Simulation summary

monoclinic HfO2 (space group P21/c), Sc on Hf's site next to interstitial F; hybrid DFT (HSE06) (remark: Sc_Hf–F_i(0) can rearrange into a lower defect; the host may rearrange around Sc_Hf–F_i(0); Sc_Hf–F_i can rearrange into a lower defect); net spin moment (charge 0): 0 μB
Y₄O(NO₃)(OH)₉ (space group P2₁); DFT (r2SCAN); formation energy: -2.07 eV per atom
ScCuSi (space group P-62m), electrons; HSE06+SOC; highest power factor over relaxation time (300 K): 0.89 ×10¹⁰ W/(m K² s); highest power factor over relaxation time (600 K): 2.6 ×10¹⁰ W/(m K² s); highest power factor over relaxation time (900 K): 2.4 ×10¹⁰ W/(m K² s)
BaSr4Mg (space group P4/mmm); DFT (r2SCAN); quadrupole coupling size (Mg): 0.960 MHz; highest NQR line (Mg): 0.288 MHz
C₂₀H₁₄N₂O (space group P1̄); r²SCAN+rVV10; mean Bader basin volume (C): 10.8 Å³; mean Bader basin volume (H): 6.7 Å³; mean Bader basin volume (O): 18.0 Å³; mean Bader basin volume (N): 12.4 Å³
Ti3Te (space group Pm-3n); DFT (r2SCAN); computed band gap with spin-orbit coupling: 0.00 eV
BaPt₂Al₂ intermetallic (space group I4/mmm); DFT (r2SCAN); shear modulus: 24.6 GPa; Young's modulus: 64.2 GPa; Poisson ratio: 0.30; density: 8.90 g/cm³; hydrostatic bulk modulus: 48.9 GPa; universal anisotropy index: 1.5
ordered Hg₀.₅Cd₀.₅S (space group P3m1); r²SCAN+rVV10; gap slope with pressure: 28.4 meV/GPa; computed gap slope with log volume: -1.77 eV; computed least direct gap slope with log volume: -1.77 eV; hydrostatic bulk modulus: 62.3 GPa
SrSeF₆ (space group R3̄m); DFT (r2SCAN); mean Bader charge (Sr): 1.79 e; mean Bader charge (Se): 2.35 e; mean Bader charge (F): -0.69 e
RbKBi₂P₂O (space group I4mm); DFT (r2SCAN); volume: 27.6 Å³ per atom
SrMgCo2F8 (space group P2/m), (10-1) surface, ending in F over F and 2 F; r²SCAN+U; moment within spheres of topmost atoms (Co): 2.62 μB
MgCd4Se5 (space group I-4), electrons; r²SCAN+SOC; highest power factor over relaxation time (300 K): 1.4 ×10¹⁰ W/(m K² s); highest power factor over relaxation time (600 K): 4.0 ×10¹⁰ W/(m K² s); highest power factor over relaxation time (900 K): 7.1 ×10¹⁰ W/(m K² s)
Sr2Ti6O13 (space group C2/m); DFT (r2SCAN); volume: 12.2 Å³ per atom; vs expt.: volume 12.38 Å³/atom (diffraction)
CaFe₂O₄ (calcium iron oxide) (space group Cmcm); r²SCAN+U; shear modulus: 90.7 GPa; Young's modulus: 233 GPa; Poisson ratio: 0.28; density: 4.78 g/cm³; hydrostatic bulk modulus: 178 GPa; universal anisotropy index: 0.12; vs expt.: CaFe2O4 (Pnma): bulk modulus 159 GPa (single crystal, single-crystal X-ray diffraction under pressure); CaFe2O4 (Pnma): density 4.68 g/cm³
hexagonal MnNiGe; DFT (r2SCAN); absorption of a small sphere in water (400 to 700 nm): 13 μm²/μm³; absorption of a small sphere in water (700 to 1350 nm): 4.8 μm²/μm³
MnPd₈Ga₂ intermetallic (space group C2/m); DFT (r2SCAN); mean Bader basin volume (Mn): 11.2 Å³; mean Bader basin volume (Pd): 16.1 Å³; mean Bader basin volume (Ga): 11.3 Å³
AgAmBr₆ (silver americium bromide) (space group C2/m); r²SCAN+rVV10; energy above hull: 89 meV/atom; cohesive energy: 2.78 eV/atom; density: 5.51 g/cm³; formation energy with spin-orbit coupling: -0.981 eV/atom
Ba3Sc2MoO9 (space group P-3m1), at 300 K; DFT (r2SCAN); cubic forces at classical thermal displacements percent of harmonic: 14; four phonon percent of heat carrying phonons scattering: 9; tunnelling percent of conductivity: 11
Fe3Si (space group Immm); DFT (r2SCAN); site moments (Si): -0.11 μB
ZrTeSe (space group P3m1); hybrid DFT (HSE06); formation energy: -1.31 eV per atom
ScBi₂SbS₆ (space group P1), +2.4% strain along [001], no Poisson relaxation; DFT (PBEsol); energy relative to the unstrained cell: 3.151 meV/atom; uniaxial stress, positive in tension: 1.622 GPa
Mg₂Ge₃O₈ (space group P4₃32); DFT (r2SCAN); electronic permittivity by r2SCAN: 3.23
CeSbOSe2 (space group P21/m); DFT (r2SCAN); site moments (Ce): 0.82 μB
TiPd₂O₆ (titanium palladium oxide) (space group P3̄1m); AM05+U; computed smallest direct gap: 0.900 eV
PtAu₂In₄ intermetallic (space group P1̄); DFT (r2SCAN); width of hyperbolic range: 0.00 eV; mean interband ε2 from 800 to 2500 nm: 40
SrGeN₂ (space group C2/c), temperature: 300 K; DFT (r2SCAN); median free path (heat carriers): 16 nm; median speed (heat carriers): 2.8 km/s; median lifetime (heat carriers): 6.2 ps
BaTiSeS₂ (space group C222₁), (130) slab, top layer Se (out of SeS), then S (out of SeS) and Ba₂Ti₂S₂; DFT (r2SCAN); outer atoms move out from slab middle (Se): 0.02 Å
SrAuGa intermetallic (space group P6̄m2); DFT (r2SCAN); quadrupole coupling size (Ga): 38.4 MHz; highest NQR line (Ga): 19.2 MHz
Mg8NiIn2 (space group Immm); DFT (r2SCAN); mean Bader charge (Mg): 1.38 e; mean Bader charge (Ni): -4.84 e; mean Bader charge (In): -3.10 e
TaAlB (tantalum aluminum boride) (space group Cmcm); DFT (r2SCAN); unscreened plasma energy of free electrons: 5.13 eV; least unscreened plasma energy over polarisations: 3.03 eV; lowest plasmon: 21.02 eV; sunlight absorbed by an opaque piece: 49 %; daylight through a 10 nm film: 29 %; width of hyperbolic range: 0.06 eV
RbAl6Si2F27 (space group P63/mmc); DFT (r2SCAN); volume: 15.0 Å³ per atom
Fe2Ir3Zn (space group P4/mmm); DFT (r2SCAN); permittivity at 633 nm (ε1): 11; permittivity at 633 nm (ε2): 29